Computed values

* LiNdGeO4 (space group Pbcn), at 600 K: DFT (r2SCAN) κ_lat (a axis) 2.8 W m⁻¹ K⁻¹, κ_L,b 2.2 W m⁻¹ K⁻¹, c-axis lattice thermal conductivity 2.4 W m⁻¹ K⁻¹
* Ge3SiS8 (space group No. 9), (010) face: r²SCAN+rVV10 surface energy 0.64 J/m²
* Ga2AlNP2 (space group No. 156): DFT (PBEsol) lowest ω_opt(Γ) (< 0 if imaginary) 71.64 cm-1
* CaF2 (space group Fm-3m), vacancy of Ca next to interstitial F: hybrid DFT (HSE06) (remark: the host may rearrange around v_Ca–F_i(+2); the host may rearrange around v_Ca–F_i(+1)) (2+/1+) level relative to the valence band maximum 0.57 eV, (2+/1+) level's depth below the conduction band minimum 8.88 eV
* Mg2Si(110) on MgO(100): r²SCAN+rVV10 work of separation per unit area 0.491 J/m², closest atomic contact across the interface 2.10 Å, interfacial dipole 1.26 eV
* C11H13NO4 (space group No. 2): r²SCAN+rVV10 average QTAIM charge of C 0.44 e, average QTAIM charge of H 0.10 e, average QTAIM charge of O -1.19 e, average QTAIM charge of N -1.37 e
* Tl3SeCl (space group No. 12): rVV10 lowest ω_opt(Γ) (< 0 if imaginary) 18.50 cm-1
* MoIr3 (space group P63/mmc), +3% uniaxial strain along [1-100]: DFT (r2SCAN) lattice parameter a 5.628 Å, unit-cell edge length c 4.362 Å, ρ 19.01 g/cm3, mean nearest-neighbour (NN) spacing 2.705 Å, distance from iridium to the closest atom in its first coordination shell 2.705 Å, d_max from Ir to its first coordination shell 2.818 Å; vs measured: unstrained MoIr3 (MgCd3 type, P63/mmc): a = 5.487, c = 4.385 Å
* Ca2NbMoO6 (space group No. 14): r²SCAN+U modulus of elasticity in shear 87 GPa, Young modulus 224 GPa
* PdCu12Au3 (space group No. 123): DFT (r2SCAN) V/N 12.8 Å³ per atom
* MgCu2(110)/SrCN2(01-12) interface: r²SCAN+rVV10 with HSE06 band edges (remark: this method failed a lab check: a barrier's change between two metals on one substrate) E_c − E_F at the interface 1.61 eV, E_F − E_v at the interface 2.80 eV
* Pb4SSeTe2 (space group No. 160): DFT (r2SCAN) lowest ω_opt(Γ) (< 0 if imaginary) 28.47 cm-1
* ScPdAu (space group No. 107): DFT (r2SCAN) Fermi-level density of states 0.54 per eV per atom
* Na2TcI6 (space group No. 148), 2D sheet, 2-layer stack: r²SCAN+rVV10 electron work function 6.11 eV
* Y3Mg2Ag (space group No. 123): DFT (r2SCAN) abs. cross section per particle volume (small sphere in water, 400–700 nm) 22 μm²/μm³, abs. cross section per particle volume (small sphere in water, 700–1350 nm) 7.6 μm²/μm³
* LiPbLaSe3 (space group No. 11): r²SCAN+rVV10 hole effective mass at 7 degrees from the direction perpendicular to the ab plane 2.1 m0, hole mass m_h (⊥ to that direction) 0.42 m0
* Ba2MgAl2As4 (space group No. 12), (001) face, Ba-terminated, with As beneath: r²SCAN+rVV10 (remark: The ionisation energy lies outside the usual range, so it may be wrong) offset of the empty surface band minimum below the bulk CBM 0.24 eV, tensile surface stress τ averaged over in-plane directions -0.6 N/m
* aluminum nitride, O–O complex (O_{N}–O_{N}): PBE0 metastable (0/1−) level relative to the valence band maximum 5.86 eV, metastable (1−/2−) level relative to the valence band maximum 5.82 eV
* La2Ni2Ag (space group P4/mbm): DFT (r2SCAN) (remark: metallic, and in good metals electrons carry most of the heat) bulk-to-shear modulus ratio 4.41, longitudinal sound velocity 3.30 km/s, transverse sound velocity 1.38 km/s, mean sound speed 1.56 km/s, Debye temperature θ_D 166 K, minimum phonon thermal conductivity 0.43 W m⁻¹ K⁻¹
* InGa2N3 (space group Cmc21), C on N's site, site 4a at 0 0.19 0.59: r²SCAN with HSE06 band edges zero-phonon line energy E_ZPL for capture of an electron by the defect with charge 0 1.17 eV, relaxation energy E_rel (electron capture, initial charge 0) 0.41 eV, average phonon energy for electron capture in charge state 0 54 meV, lower bound to the Huang-Rhys S factor for electron capture at a centre in charge state 0 7.6, classical electron capture barrier ΔE_b (initial charge 0) 0.35 eV, emission peak energy for radiative electron capture in charge state 0 0.76 eV
* yttrium molybdate (space group No. 32), native Y interstitial (Y_{i}): hybrid DFT (HSE06) (3+/2+) level relative to the valence band maximum 3.00 eV, (3+/2+) level's depth below the conduction band minimum 2.03 eV
* Er2MgSe4 (space group Fd-3m), Se vacancy: r²SCAN+rVV10 with HSE06 band edges (remark: further charges may be stable) zero-phonon line for hole capture in charge state +1 1.87 eV, reorganisation energy λ for hole capture by a centre of charge +1 1.12 eV, photoluminescence peak energy for radiative recombination of a valence-band hole with the defect in charge state +1 0.74 eV, luminescence band width at room temperature for capture of a hole by the defect with charge +1 0.58 eV
* LaMnB4 (space group No. 65), (021) face: DFT (r2SCAN) electron work function 3.40 eV
* VPt3 (space group No. 221): vdW-DF-cx ΔH_f -0.44 eV per atom; vs measured: VPt3 (I4/mmm): formation enthalpy -110 kJ/mol, or -0.284 eV/atom (direct synthesis calorimetry at 1473 K)